According to r2SCAN+rVV10 with HSE06 band edges, trigonal CaCd2P2 (0001) deposited on cubic InP (111)B has a valence offset (film less substrate) of 0.829 eV and a conduction offset (film less substrate) of 1.07 eV. At the r2SCAN+U level, SrYCr2O8 in F222 shows a formation energy of -2.58 eV/atom. At the DFT (r2SCAN) level, RhPtZn in Pm shows a resistivity times mean free path along worst axis of 12.9 ×10⁻¹⁶ Ω m². According to hybrid DFT (HSE06), a neutral Mg monovacancy (VMg) (14-fold site) in Mg8LaAg4 in I4/mmm (pure-element reservoirs, 52-atom supercell) (remark: doubtful: it includes the strain energy of another functional's geometry) has a formation energy of 1.15 eV. According to rVV10, TaMnSe5 in P21/m (uniaxially strained by -0.75% along [010]) (remark: not the ground state) has a density of states within about 0.4 eV of the Fermi level of 0.409 states/eV per atom, a spin polarisation near the Fermi level of 20.59 %, a largest spin moment on one atom of 3.413 μB, an energy relative to the unstrained cell of 0.454 meV/atom and a uniaxial stress, positive in tension of -0.812 GPa. At the DFT (r2SCAN) level, La2GeS5 in P21/c shows an elastic constant (C46) of 1.4 GPa. At the r2SCAN+rVV10 level, Tl3PaU3Te8 in R-3m shows an energy above hull of 28 meV/atom, a cohesive energy of 4.32 eV/atom, a density of 7.68 g/cm³ and a formation energy with spin-orbit coupling of -0.808 eV/atom. At the DFT (r2SCAN) level, LaPd6B in R-3m shows a plasma frequency of 3.32 eV, a rms Fermi velocity of 4.64 ×10⁵ m/s, a resistivity times mean free path of 22.2 ×10⁻¹⁶ Ω m², a lowest plasma frequency of 2.86 eV, a highest plasma frequency of 4.09 eV and a resistivity times mean free path along best axis of 14.5 ×10⁻¹⁶ Ω m². According to DFT-PBEsol, a neutral Mg antisite on the In site (MgIn) in Ca3Mg3In2 in P-62m (24-atom supercell) has a density of states within about 0.4 eV of the Fermi level of 0.670 states/eV per atom. At the DFT (r2SCAN) level, Ni2Bi3 in R-3c shows a unscreened plasma energy of free electrons of 4.15 eV, a lowest plasmon of 15.79 eV, a plasmonic quality −ε1/ε2 at 633 nm of 0.36, a sunlight absorbed by an opaque piece of 31 %, a daylight through a 10 nm film of 18 % and a width of hyperbolic range of 0.00 eV. At the mBJ level, Rb2LaReN4 in I-4 (remark: doubtful) shows a mean electron effective mass of 1.36 m_e. According to r2SCAN+rVV10, amorphous 62.5MgO·25Al2O3·12.5SiO2 (remark: a learned potential made the glass) has a density of 2.99 g/cm³. At the DFT (r2SCAN) level, In2Al3N5 in P63mc shows a density of 5.10 g/cm³ and a cohesive energy of 4.84 eV/atom. According to DFT (LDA), a neutral Au monovacancy (VAu) (6-fold site) in YAu5 in F-43m (24-atom supercell) has a density of states within about 0.4 eV of the Fermi level of 0.441 states/eV per atom. At the r2SCAN with HSE06 band edges level, La incorporated on the Sr sublattice (LaSr) in β-SrCN2 in R-3m (remark: further charges may be stable) shows a unpaired electrons (charge +1) of 0.00 and a unpaired electrons (charge 0) of 1. At the r2SCAN+rVV10 with HSE06 band edges level, Td-WTe2 (001)/tetragonal ZnSnP2 (110) (remark: this method failed a lab check: a barrier's change between two metals on one substrate) shows an electron barrier of 0.85 eV and a hole barrier of 0.86 eV. At the hybrid DFT (HSE06) level, TaMo2B2 in P4/mbm shows a theoretical band gap of 0.00 eV. At the OFR2 level, B2 NiAl shows a lattice constant a of 2.859 Å. Experiment gives NiAl (Pm-3m) a = 2.88 Å. According to HSE06+SOC, electrons in the conduction band of Bi2OSe2 in P4/nmm has a highest power factor over relaxation time (with a coefficient of at least 100 microvolt per K, 900 K) of 39 ×10¹⁰ W/(m K² s). According to r2SCAN+rVV10, Cd2TeS in I-42d has a bulk over shear modulus of 3.47, a longitudinal sound speed of 3.63 km/s, a transverse sound speed of 1.66 km/s, a mean sound speed of 1.87 km/s, a Debye temperature of 180 K and a minimum lattice thermal conductivity of 0.41 W/(m K). At the DFT (r2SCAN) level, V3Cr2Ni in P4/mmm shows an electrons per atom (filled shells, V 3d) of 3.9, a band centre from the Fermi level (filled shells, V 3d) of -1.84 eV, an electrons per atom (filled shells, Cr 3d) of 5.2, a band centre from the Fermi level (filled shells, Cr 3d) of -1.81 eV, an electrons per atom (filled shells, Ni 3d) of 8.7 and a band centre from the Fermi level (filled shells, Ni 3d) of -2.70 eV. According to WC, In3Al2P4Bi in R3m has a formation energy of -0.17 eV/atom. According to r2SCAN with HSE06 band edges, a P antisite on the Sn site (PSn) in chalcopyrite-type ZnSnP2 has a transition level above valence band (+1/0) of 1.26 eV, a transition level below conduction band (+1/0) of 0.41 eV, a transition level above valence band (0/-1) of 1.54 eV and a transition level below conduction band (0/-1) of 0.13 eV. At the DFT (r2SCAN) level, Ni3Ir2 in R-3m shows a theoretical band gap of 0.00 eV.